r2SCAN gives Sc2HfNi4Ge4 (Immm) a D(EF) with spin-orbit interaction of 0.61 per eV per atom.
r2SCAN gives CaZnP (C2/m) (at 300 K) a cutoff frequency for 50% of the phonon heat transport of 60 1/cm and a cutoff frequency for 90% of the phonon heat transport of 169 1/cm.
Boltzmann equation in r²SCAN predicts that Na2TaNbO4 (P-6m2) (temperature: 300) has an isotropic average of the lattice thermal conductivity tensor at room temperature (Boltzmann transport, r2SCAN meta-GGA) of 32.26 W/(m·K), a r2SCAN average phonon linewidth-to-frequency ratio at room temperature of 0.9 % and a ratio of coherence conductivity κc to total lattice thermal conductivity κL at room temperature (BTE with the r2SCAN functional) of 1.00 %.
MACE-MPA-0 (machine-learned potential) predicts that Fe3Co4Ni3 (P3m1) has an average volume per atom of 11 Å³/atom.
r2SCAN gives Zr2FeIr (P4/mmm) an imaginary part of the dielectric constant due to interband transitions at 3 eV of 17 and an imaginary part of the dielectric constant due to interband transitions at 5 eV of 15.
r2SCAN gives Pt2Sn5 (R-3m) an average volume per atom of 24 Å³/atom.
HSE06 gives YbFeGe (C2/m) a theoretical E_gap of 0.0 eV.
r2SCAN predicts that ScNiRhSi2 (I-4m2) has a real part of the dielectric constant at a wavelength of 633 nm of -2.4 and a dielectric loss factor ε″ at 633 nm wavelength of 17.
r2SCAN gives Mg16InAl12 (Cm) an indium electric field gradient (Vzz) of 5.50 ×10²¹ V/m², an asymmetry parameter of the electric field gradient at In of 0.14, an absolute value of eQV_zz/h at the indium nucleus of 103 MHz and a position of the highest-frequency peak in the indium NQR spectrum of 17.1 MHz.
r²SCAN+rVV10 predicts that Ba2LuInSe5 (Cmc21) has a root-mean-square displacement of barium atoms along a at 298 K of 0.095 Å, an RMS atomic displacement (Ba, b axis, 298 K) of 0.112 Å, an rms thermal displacement of Ba atoms parallel to c at 298 K of 0.113 Å, a root-mean-square displacement of lutetium atoms along a at 298 K of 0.092 Å, an RMS atomic displacement (Lu, b axis, 298 K) of 0.101 Å and an rms thermal displacement of Lu atoms parallel to c at 298 K of 0.100 Å.
r2SCAN gives LaIrSe3 (Pnma) a minimum iridium–selenium bond distance d_min of 2.48 Å and a minimum lanthanum–selenium bond distance d_min of 3.07 Å.
r2SCAN gives FeB-type MnB (Pnma) a CIELAB lightness L* of 80, an a* coordinate in CIELAB color space of -1, a color parameter b* of 5 and a C* (CIELAB color) of 6.
r2SCAN gives a (010)-oriented surface of CuCdVO4 (Cmcm) (outermost layer 2 O, subsurface Cu) an azimuthally averaged tensile surface stress of 1.7 N/m.
r²SCAN+U predicts that Ba2AlCr2F11 (P32) has a net spin moment of 0.0 μB/atom.
HSE06 gives Cs3TeF (Pm-3m) a theoretical minimum direct band gap of 3.16 eV.
MACE-MPA-0+D3(BJ) (machine-learned potential) gives 1T-Sc2CCl2 (P-3m1) an E_f of -1.7 eV per atom.
r²SCAN with HSE06 band edges predicts that a Li interstitial defect in beta-Ga2O3 (C2/m) has an Ec − ε(+1/0) of 0.03 eV.
r²SCAN+rVV10 predicts that Bi2Te (I41/amd) has a Bi 6s orbital occupancy per atom of 1.9, a barycentre of the filled part of the Bi 6s band referenced to the Fermi energy of -10.89 eV, a Bi 6p orbital occupancy per atom of 2.9, a barycentre of the filled part of the Bi 6p band referenced to the Fermi energy of -2.88 eV, a Te 5s orbital occupancy per atom of 1.8 and a barycentre of the filled part of the Te 5s band referenced to the Fermi energy of -10.95 eV.
r2SCAN gives TiPtCu2 (P21/m) a λ at the reflectance dip of 410 nm and a reflectivity at the dip of 50 %.
HSE06 predicts that La3Si2 (P4/mbm) has an a of 7.931 Å and a unit-cell edge length c of 4.496 Å. Experiment gives it a = 7.87, c = 4.5 Å.
r²SCAN with spin–orbit coupling predicts that Li2NH (Pnma) has a valence-band spin splitting Δv of 0.00 meV, a valence-band linear Rashba/Dresselhaus spin-splitting coefficient of 0.00 eV Å, an energy separation of the spin-split conduction bands of 0.00 meV and a SOC-induced spin-splitting parameter α (conduction band) of 0.00 eV Å.
r2SCAN gives double perovskite Ca3TeO6 (remark: without LO-TO splitting) a top zone-centre optical mode of 722 1/cm.
r2SCAN predicts that Rb2Na2OsO6 (C2/m) has a theoretical direct gap Eg,dir with spin-orbit coupling included of 1.56 eV.
r²SCAN+D4 gives CdI2-type SiS2 (P-3m1) an average volume per atom of 18 Å³/atom. Experiment gives SiS2 (I-42d) a volume of 21.34 Å³/atom (diffraction).
Stillinger-Weber (force field) gives Cd3HgS2Se2 (R3m) (+2% biaxial strain in the (10-10) plane) a lowest ω_opt(Γ) (< 0 if imaginary) of 45.56 1/cm.
PET-MAD-S 1.6 (machine-learned potential) predicts that Al2Nb4MoW5 (Cm) has a transverse acoustic velocity vT in polycrystalline form of 2.455 km/s and a Debye temperature from elastic wave velocities of 323.3 K.
r²SCAN with spin–orbit coupling predicts that CaZrN2 (R-3m) (remark: The undoped crystal's own electrons and holes change the coefficient by 10 μV/K or more up to 10¹⁸ per cm³ at 900 K, and the second set's often at heavier doping and lower temperature too. Those values hang on the gap, and on giving electrons and holes the same relaxation time. r2SCAN usually makes a gap too narrow. HSE06 gives these bands a gap of 1.38 eV) has a thermoelectric power of the undoped crystal parallel to the a axis at 600 K of -178 μV K⁻¹, a thermoelectric power of the undoped crystal parallel to the a axis at 900 K of -154 μV K⁻¹, an intrinsic Seebeck coefficient along the c axis at 600 K of -459 μV K⁻¹ and an intrinsic Seebeck coefficient along the c axis at 900 K of -335 μV K⁻¹.
r2SCAN predicts that ordered ZnSe0.25S0.75 (P-43m) has a bulk modulus of 75 GPa.
r²SCAN+D4 predicts that GeS2 (P42/nmc) has an E_f of -0.4 eV per atom. When GeS2 (P21/c) is measured, the formation enthalpy is -125 kJ/mol (at 298 K, by fluorine bomb calorimetry).
HSE06 gives P vacancy in RuP3 (P-1) (site 2i at 0.16 0.78 0.34) (remark: further charges may be stable) an ε(-2/-3) − Ev of 1.86 eV.
r2SCAN predicts that alpha-Sn (Fd-3m) has a mean CLTE (1000 K) of 6.8 10⁻⁶/K and a mean CLTE (1300 K) of 6.9 10⁻⁶/K.
rVV10 gives a two-dimensional crystal of ZrS2 (R-3m) (4 layers) an electron effective mass of 0.48 mₑ.